compound	symmetry	case	functional	result	lab value
ZnTe	R-3m	sheet, 2 layers	DFT-LDA	calculated smallest direct gap 1.138 eV	bulk ZnTe (F-43m): band gap = 2.39 eV (2 K)
MnFe2ZnC	P4/mmm	-	r2SCAN meta-GGA	formation energy 0.04 eV/atom	-
Ti2Nb2WRu3	P4mm	ordered P4mm structure with 33% unlike-atom pairs	HSE06 hybrid DFT	calculated band gap 0.00 eV	-
FeNiCu2	P4mm	-	rMS-RPBEl	density of states within about 0.2 eV of the Fermi level 0.562 states/eV per atom; mean Fermi velocity 4.712 10⁵ m/s; spin polarisation near the Fermi level -47.56 %; largest spin moment on one atom 2.809 μB	-